Simulation summary

HSE06 hybrid DFT predicts that NaLiTeO4 [Pmc21] has a calculated minimum vertical gap between the valence and conduction bands of 3.64 eV.

HSE06 hybrid DFT predicts that Ba2TiPoO6 [Fm-3m] has a calculated minimum vertical gap between the valence and conduction bands of 3.35 eV, a D_calc of 7.12 g/cc and a formation energy with respect to competing phases of 29 meV per atom.

HSE06 hybrid DFT predicts that Ga3Te4Cl [P21/m] has a calculated minimum vertical gap between the valence and conduction bands of 0.67 eV.

HSE06 hybrid DFT predicts that Ag2SnSe3 [Cc] has a calculated minimum vertical gap between the valence and conduction bands of 1.26 eV.

HSE06 hybrid DFT predicts that Ba2CdO2S [R3m] has a calculated minimum vertical gap between the valence and conduction bands of 3.11 eV.

HSE06 hybrid DFT gives LiNbWO6 [P-421m] a calculated minimum vertical gap between the valence and conduction bands of 3.96 eV.

HSE06 hybrid DFT gives K2PdF4 [I4/mmm] a calculated minimum vertical gap between the valence and conduction bands of 4.51 eV.

HSE06 hybrid DFT predicts that CsMnBi [P4/nmm] has a calculated minimum vertical gap between the valence and conduction bands of 1.27 eV.

DFT (PBE) gives CuMnSeI [P4/nmm] a calculated minimum vertical gap between the valence and conduction bands of 0.99 eV.

HSE06 hybrid DFT gives HgPt2I6 [P1] a calculated minimum vertical gap between the valence and conduction bands of 1.81 eV.

HSE06 hybrid DFT gives RbK2O(NO2) [I4cm] a calculated minimum vertical gap between the valence and conduction bands of 1.23 eV.

HSE06 hybrid DFT gives tetragonal EuTiO3 a calculated minimum vertical gap between the valence and conduction bands of 0.58 eV and a D_calc of 6.99 g/cc. When EuTiO3 (perovskite type, Pm-3m) is measured, the density is 6.952 g/cm³ (X-ray cell volume).

HSE06 hybrid DFT predicts that Li4MgWN4 [Pmmn] has a calculated minimum vertical gap between the valence and conduction bands of 4.33 eV and a calculated SOC-corrected band gap of 4.22 eV.

HSE06 hybrid DFT predicts that double perovskite Rb2NaInF6 has a calculated minimum vertical gap between the valence and conduction bands of 7.89 eV.

HSE06 hybrid DFT predicts that Be3Pt2Se5 [I-4m2] has a calculated minimum vertical gap between the valence and conduction bands of 2.13 eV.

HSE06 hybrid DFT gives LiClO4·H2O [P1] a calculated minimum vertical gap between the valence and conduction bands of 8.00 eV.

HSE06 hybrid DFT gives BiHg3I3 [P31m] a calculated minimum vertical gap between the valence and conduction bands of 2.14 eV.

DFT (PBE) predicts that perovskite PrScO3 (remark: 4f levels left out) has a calculated minimum vertical gap between the valence and conduction bands of 4.32 eV. Measurements on it find a band gap of 4.74 eV.

HSEsol gives ordered Cs0.5Rb0.5SnI3 [Imm2] a calculated minimum vertical gap between the valence and conduction bands of 1.09 eV, a D_calc of 4.44 g/cc and a formation energy with respect to competing phases of 14 meV per atom. Measurements on Cs0.5Rb0.5SnI3 (alloy, Pnma) find a band gap of 1.5 eV (film, photoluminescence peak).

HSE06 hybrid DFT gives Hg(NH2)Br [Pmma] a calculated minimum vertical gap between the valence and conduction bands of 3.59 eV.

r2SCAN meta-GGA predicts that BeCN2 [R-3c] has a calculated minimum vertical gap between the valence and conduction bands of 2.38 eV.

HSE06 hybrid DFT predicts that ThOF2 [P21/m] has a calculated minimum vertical gap between the valence and conduction bands of 7.29 eV.

DFT (PBE) gives CoSi3BP4 [P1] a calculated minimum vertical gap between the valence and conduction bands of 1.20 eV.

HSE06 hybrid DFT predicts that gamma-TeO2 has a calculated minimum vertical gap between the valence and conduction bands of 4.57 eV, a calculated SOC-corrected band gap of 4.11 eV, a D_calc of 5.37 g/cc and a formation energy with respect to competing phases of 6 meV per atom. Experiment gives TeO2 (P41212) a band gap of 3.58 eV (powder, 295 K, diffuse reflectance) and a density of 5.9 g/cm³. Experiment gives TeO2 (alpha-TeO2 (paratellurite), P41212) a smallest direct gap of 3.79 eV (powder, diffuse reflectance spectroscopy).

HSE06 hybrid DFT gives Be(OH)F [P212121] a calculated minimum vertical gap between the valence and conduction bands of 8.27 eV.

HSE06 hybrid DFT predicts that Hg2TeI [C2/c] has a calculated minimum vertical gap between the valence and conduction bands of 1.83 eV.

HSE06 hybrid DFT predicts that Hg2SiTe4 [I-4] has a calculated minimum vertical gap between the valence and conduction bands of 1.26 eV.

HSE06 hybrid DFT predicts that SrI2 [P-3m1] has a calculated minimum vertical gap between the valence and conduction bands of 4.95 eV.

HSE06 hybrid DFT gives SrCa5Sn3 [Imm2] a calculated minimum vertical gap between the valence and conduction bands of 1.08 eV.

HSE06 hybrid DFT gives ordered Sr1.5Ca0.5SiS4 [P1] a calculated minimum vertical gap between the valence and conduction bands of 4.20 eV.

HSE06 hybrid DFT gives Ra2BaUO6 [P1] a calculated minimum vertical gap between the valence and conduction bands of 4.17 eV.

r2SCAN meta-GGA predicts that Li2TiWO6 [R3] has a calculated minimum vertical gap between the valence and conduction bands of 4.10 eV and a calculated SOC-corrected band gap of 3.99 eV.